[r2SCAN meta-GGA] Cu2 Hg1 S2 Se2 Sn1 (C2): cell volume per atom = 22.9 A^3/atom
[r2SCAN meta-GGA] SrHfTaIr2 (I-4m2): Re εr at 633 nm wavelength = 2.5, absorptive part ε2 of the complex permittivity for 633 nm light = 14
[r2SCAN meta-GGA] O4 Sn1 Zr1 (Cmmm): r2SCAN phonon thermal conductivity in the a direction at 300 K from Boltzmann transport theory = 24.22 W/(m·K), lattice thermal conductivity along the b axis at 300 K (BTE, r2SCAN) = 25.86 W/(m·K), c-axis lattice thermal conductivity at 300 K from the Boltzmann transport equation with r2SCAN = 39.16 W/(m·K), MFP below which phonons contribute 50% of κ_lat at 300 K (r²SCAN, BTE) = 63.0 nm, direction-averaged phonon thermal conductivity of the isotopically pure crystal at 300 K from the Boltzmann transport equation with r2SCAN = 30.60 W/(m·K), 4-phonon to total scattering rate ratio for heat-carrying modes (phonon BTE, r2SCAN, 300 K) = 4.0 %
[r2SCAN meta-GGA] Y3IrPtAgIn3 (P-6), 193Ir Mössbauer spectrum: iridium isomer shift referenced to metallic iridium = 1.09 mm/s
[r2SCAN meta-GGA] Al1 Ni4 (Imma): per-atom electron population of the occupied Ni(3d) states = 8.9, band center ε_3d − EF of occupied Ni states = -2.07 eV, per-atom electron population of the occupied Al(3p) states = 2.5, band center ε_3p − EF of occupied Al states = -4.25 eV
[r2SCAN+D3(BJ)] Ag2 Ba2 O2 Se2 Zn1 (I4/mmm): min. optical phonon freq. at Γ (imag. as negative) = 52.60 1/cm
[r2SCAN meta-GGA] Cu1 La2 Sn1 (P21/m): magnetic polarization J = 0.095 T, P(EF) = 32 %
[r2SCAN+rVV10] Ba3GeO (010) grown on SiO2 (001) [I-42d]: closest atomic contact across the interface = 1.59 Å, interface dipole = -2.60 eV
[r2SCAN meta-GGA] Sc8 Te1 (I4/mmm): mean Bader effective charge QB of Te = -1.85 e
[r2SCAN+U + spin-orbit coupling] La4 Ni1 O8 (Cmmm), negative charge carriers (e⁻) (remark: The undoped crystal's own electrons and holes change the coefficient by 10 μV/K or more up to 10¹⁹ per cm³ at 900 K, and the second set's often at heavier doping and lower temperature too. Those values hang on the gap, and on giving electrons and holes the same relaxation time. HSE06 gives these bands a gap of 2.18 eV): max. power factor/τ (T = 300 K) = 8.9 ×10¹⁰ W/(m K² s), max. power factor/τ (T = 600 K) = 12 ×10¹⁰ W/(m K² s), max. power factor/τ (T = 900 K) = 11 ×10¹⁰ W/(m K² s)
[r2SCAN meta-GGA] Ga1 In1 Mg1 O4 (R3m): Pugh ratio (K/G) = 2.52, longitudinal wave speed cL = 6.80 km s⁻¹, transverse sound velocity = 3.46 km s⁻¹, vm = 3.88 km s⁻¹, Debye temperature (ΘD) = 510 K, minimal lattice thermal conductivity (k_min) = 1.5 W/(m·K)
[r2SCAN meta-GGA] N4 V1 Zr4 (I4/m): elastic constant C16 = -1.9 GPa
[r2SCAN meta-GGA] Se2 Yb1 (P4/nmm): unscreened plasma energy of the conduction electrons = 4.44 eV, minimum Drude plasma frequency over polarization directions = 0.84 eV, lowest plasmon energy = 2.93 eV, width Δ(ħω) of the transparency band above the plasmon = 0.00 eV, Q_LSP (−ε′/ε″) at 633 nm = 1.7, solar absorptance at zero transmittance = 42 %
[r2SCAN meta-GGA] Ca2 Hg1 P3 Pt7 (I-4m2), (114) slab (remark: perhaps lowered by a distortion): surface energy γ = 1.15 J m⁻²
[r2SCAN meta-GGA] EuMg2OsH8 (P-3m1): formation energy relative to the convex hull = 0.0 meV atom⁻¹, E_coh per atom = 3.18 eV per atom, D_calc = 5.47 g/cm3, formation energy with SOC = -0.477 eV per atom
[HSE06 hybrid DFT] YAlO3 (yttrium orthoaluminate) (Pmc21): electronic contribution to the dielectric constant = 3.57, refraction index = 1.89, linear birefringence = 0.042, below-bandgap Fresnel reflectance = 0.095, electronic polarizability = 6.02 Å³ per formula unit [expt.: YAlO3 (Pnma): size of the birefringence = 0.017 (single crystal, at 589 nm); YAlO3 (orthorhombic distorted perovskite (Pbnm), Pnma): electronic permittivity = 3.7 (single crystal, along c, 300 K, spectroscopic ellipsometry); YAlO3 (perovskite): refractive index = 1.94 (emission peak 347 nm)]
[r2SCAN+rVV10] Bi3 S6 Y1 (P21/m): D_calc = 6.02 g/cm3, decomposition energy (negative if stable) = 19 meV atom⁻¹, E_coh per atom = 3.97 eV per atom
[r2SCAN meta-GGA] SrGa2O4 (strontium gallate) (I-42d): compression modulus = 104 GPa
[r2SCAN+U] Ba3SrMo2O9 (P-3m1) (remark: has imaginary modes; without LO-TO splitting): highest-frequency Γ mode without LO–TO splitting = 812 1/cm
[r2SCAN + spin-orbit coupling] Li1 O8 Tc2 Tl1 (C2/m): valence-band spin splitting Δv = 0.00 meV, spin-splitting coefficient αVB = 0.00 eV Å, CB spin splitting = 0.00 meV, conduction-band spin-splitting constant α = 0.00 eV Å
[r2SCAN meta-GGA] Ba1 O5 Sr2 Ti1 (Immm): rms vibrational amplitude of Ba in the a direction at 298 K = 0.109 Å, root-mean-square displacement of barium atoms along b at 298 K = 0.097 Å, rms displacement of Ba along c at 298 K = 0.089 Å, rms vibrational amplitude of Sr in the a direction at 298 K = 0.077 Å, root-mean-square displacement of strontium atoms along b at 298 K = 0.075 Å, rms displacement of Sr along c at 298 K = 0.066 Å
[r2SCAN meta-GGA] Ba3 Bi2 O9 Pa1 (P-3m1): D(EF) with spin-orbit interaction = 0.15 per eV per atom
[r2SCAN with HSE06 band edges] alpha-NaFeO2-type SrHfN2, Va_Sr defect, in the growth that favours it most: formation energy in the +3 charge state with the Fermi level at the valence band maximum = 2.07 eV, formation energy in the +1 charge state with the Fermi level at the valence band maximum = 2.98 eV, formation energy in the -2 charge state with the Fermi level at the valence band maximum = 3.31 eV
[r2SCAN meta-GGA] Ga3 La2 Ni4 Sn1 (P-4m2): per-atom electron population of the occupied Ga(4s) states = 1.2, band center ε_4s − EF of occupied Ga states = -6.60 eV, per-atom electron population of the occupied Ga(4p) states = 2.3, band center ε_4p − EF of occupied Ga states = -2.68 eV, per-atom electron population of the occupied Sn(5s) states = 1.3, band center ε_5s − EF of occupied Sn states = -7.75 eV
[r2SCAN+rVV10 with HSE06 band edges] 2H-molybdenum ditelluride, Mo_Te defect: number of unpaired spins in charge state +1 = 1, number of unpaired spins in charge state 0 = 2, number of unpaired spins in charge state -1 = 1
[HSE06 hybrid DFT] FeTiF6 (C2): calculated energy gap = 2.32 eV
[MEAM (force field)] Ag1 Cu1 (R-3m), +1.5% uniaxial strain along [0001], other dimensions held: strain energy Es = 2.349 meV atom⁻¹, uniaxial stress (tension positive) = 3.340 GPa
[r2SCAN+rVV10] Br5 Cl2 Cs3 Ge2 (I4/mmm): hole effective mass mh* in the (001) plane = 0.093 m_e
[r2SCAN meta-GGA] Ir1 Nb2 Ti8 (C2/m): mean Bader effective charge QB of Ti = 0.67 e, mean Bader effective charge QB of Nb = -1.14 e, mean Bader effective charge QB of Ir = -3.06 e
[r2SCAN+rVV10] ordered SrSe0.25S0.75 (C2/m): compression modulus = 52 GPa
[HSE06 hybrid DFT] sodalite-type tetracalcium trialuminate, Va_O defect, site 2a at 0 0 0 (remark: further charges may be stable): (2+/1+) level relative to the valence band maximum = 1.77 eV, (2+/1+) level's depth below the conduction band minimum = 3.79 eV, (1+/0) level relative to the valence band maximum = 3.73 eV, (1+/0) level's depth below the conduction band minimum = 1.83 eV
[r2SCAN meta-GGA] Ni3PtGa2 (Cmmm): interband contribution to ε2 at 3 eV = 10, interband contribution to ε2 at 5 eV = 8.8